Simulation summary

r2SCAN predicts that the barium rhodium zinc germanide BaRhZn2Ge [P4/mmm] has a cell volume per atom of 22.6 Å³/atom.

r2SCAN predicts that intermetallic Sr5Ir [Pmma] has a mean Bader charge on strontium atoms of 0.57 e and a mean Bader charge on iridium atoms of -2.85 e.

r2SCAN predicts that intermetallic Y3ZnAl2 [P4/mmm] has a density of states at the Fermi level of 0.46 per eV per atom.

r²SCAN+U+rVV10 predicts that Mn2AtCl3 [P-3m1] has a net magnetic moment μ of 0.00 Bohr magnetons per atom.

r2SCAN gives intermetallic CrRh2Au [P4/mmm] a dNN(Cr–Rh) of 2.61 Å and a nearest-neighbour spacing d(Au–Au) of 2.73 Å.

r2SCAN gives TiAsTe [Immm] a cell volume per atom of 20.3 Å³/atom. Experiment gives it a volume of 20.00 Å³/atom (153 K, diffraction).

r2SCAN predicts that the manganese copper germanide Mn2CuGe [P4/mmm] has an E_f of -0.14 eV atom⁻¹.

r2SCAN predicts that the vanadium sulfide VS [P63/mmc] has a calculated smallest direct gap of 1.25 eV.

r2SCAN predicts that intermetallic Zr4Fe5Al [P4/mmm] has a magnetization of 0.19 T and a spin polarization at EF of -16 %.

r2SCAN predicts that intermetallic La3Zn4Sn2 [C2/m] has a real part ε1 of the complex permittivity for 633 nm light of 2.4 and an ε2 at 633 nm of 19.

r²SCAN+rVV10 predicts that Sr3Te2S [P-3m1] has a shear modulus μ of 26.3 GPa, a modulus of elasticity in tension of 65.1 GPa, a Poisson ratio of 0.24, a volumetric mass density of 4.54 g/cm³, a K of 41.2 GPa and a universal anisotropic index of 0.74.

r²SCAN+rVV10 and r²SCAN predicts that InTeO3Br [P21/c] has a Fröhlich α (holes) of 5.55 and an average longitudinal optical (LO) phonon energy of 40 meV.

r2SCAN gives ScAcTeO6 [P312] a mean Bader charge on scandium atoms of 2.11 e, a mean Bader charge on actinium atoms of 2.43 e, a mean Bader charge on tellurium atoms of 3.44 e and a mean Bader charge on oxygen atoms of -1.33 e.

r2SCAN gives intermetallic Fe6Ga [R-3m] a volumetric mass density of 8.06 g/cm³, a decomposition energy (negative if stable) of 5 meV/atom, a cohesive energy of 4.48 eV atom⁻¹ and an electronic DOS g(EF) of 0.44 per eV per atom.

r2SCAN predicts that the thorium ruthenium boride ThRu4B4 [I41/acd] has an electric field gradient (EFG) Vzz at thorium nuclei of -8.73 ×10²¹ V/m², a Th quadrupolar asymmetry parameter ηQ of 0.54, a magnitude of e²qQ/h at the Th site of 657 MHz, a max. NQR freq. (Th) of 187 MHz, an electric field gradient (EFG) Vzz at ruthenium nuclei of 5.08 ×10²¹ V/m² and a Ru quadrupolar asymmetry parameter ηQ of 0.80.

r2SCAN gives intermetallic V5FeIr4 [P4/mmm] an ωp of 5.13 eV, a root-mean-square Fermi velocity of 3.94 ×10⁵ m/s, a product of electrical resistivity ρ and carrier mean free path λ of 8.00 ×10⁻¹⁶ Ω m², a minimum plasma energy ħω_p of 3.04 eV, a maximum plasma frequency of 5.90 eV and a ρλ product along the best axis of 5.93 ×10⁻¹⁶ Ω m².

r2SCAN gives Tl2TiGe3O9 [P63/m] an E above hull of 2 meV/atom, a cohesive energy of 5.00 eV atom⁻¹, a volumetric mass density of 6.20 g/cm³ and an E_form (SOC) of -1.907 eV atom⁻¹.

LDA gives the manganese sulfide MnS2 [R-3m] (remark: doubtful) a lowest ω_opt(Γ) (< 0 if imaginary) of 260.4 1/cm.

r2SCAN gives intermetallic TiZnIn [P63/mmc] a volumetric mass density of 7.209 g/cm³, an average nearest-neighbour interatomic distance of 2.724 Å, a lattice constant a of 4.482 Å, a unit cell dimension c of 6.041 Å and an In-site bond length averaged over the 3 nearest neighbours of 2.587 Å.

r²SCAN+rVV10 predicts that the indium aluminum arsenide InAl2As3 [I-42d] has a volumetric mass density of 4.48 g/cm³ and a cohesive energy of 3.74 eV atom⁻¹.

r²SCAN+rVV10 gives SrMgSb2 [I4/mmm] a bare conduction-electron plasma energy Ep of 3.64 eV, a minimum principal-axis bare plasma energy ħω_p,min of 0.24 eV, a lowest bulk plasmon energy of 12.83 eV, an opaque-surface solar absorptance α_sol of 54 %, a luminous transmittance T_lum for a 10 nm thin film of 67 % and a width of the photon-energy range with hyperbolic dispersion of 1.39 eV.

r²SCAN+rVV10 with HSE06 band edges gives Si on Al's site in Cu2InAlTe4 [I-4] (in the growth that favours it most) an E_f(q = +1, EF = E_VBM) of 0.08 eV, an E_f(q = 0, EF = E_VBM) of 1.23 eV and an E_f(q = -1, EF = E_VBM) of 2.45 eV.

perturbation theory (r²SCAN) predicts that SnGe4Te5 [R3m] (temperature: 600, bands: hse06, carriers: electrons, doping: 19) has an AMSET input high-frequency relative permittivity of 38.9.

r²SCAN + spin-orbit coupling predicts that the silver mercury indium sulfide AgHg2InS4 [Cm] (remark: The undoped crystal's own electrons and holes change the coefficient by 10 μV/K or more up to 10¹⁹ per cm³ at 300 K, up to 10²⁰ at 600 K and up to 10²⁰ at 900 K, and the second set's often at heavier doping and lower temperature too. Those values, of which some even have their sign reversed, hang on the gap, and on giving electrons and holes the same relaxation time. r2SCAN usually makes a gap too narrow. HSE06 gives these bands a gap of 0.68 eV) has an intrinsic conductivity normalised by the scattering time τ along the axis of highest σ at 300 K of 0.44 ×10¹⁸ per Ω m s, an intrinsic conductivity normalised by the scattering time τ along the axis of highest σ at 600 K of 1.7 ×10¹⁸ per Ω m s, an intrinsic conductivity normalised by the scattering time τ along the axis of highest σ at 900 K of 3.5 ×10¹⁸ per Ω m s, an electrical conductivity divided by relaxation time (undoped, second-best conducting axis, 300 K) of 0.23 ×10¹⁸ per Ω m s, an electrical conductivity divided by relaxation time (undoped, second-best conducting axis, 600 K) of 1.1 ×10¹⁸ per Ω m s and an electrical conductivity divided by relaxation time (undoped, second-best conducting axis, 900 K) of 2.4 ×10¹⁸ per Ω m s.